First-principles data

According to HSE06, orthorhombic perovskite CrO3Sc has a maximum absolute site-projected moment within Cr spheres of 2.39 μB. When it is measured, the ordered moment is 2.7 μB (for Cr, at 1.5 K, by neutron diffraction, on a powder).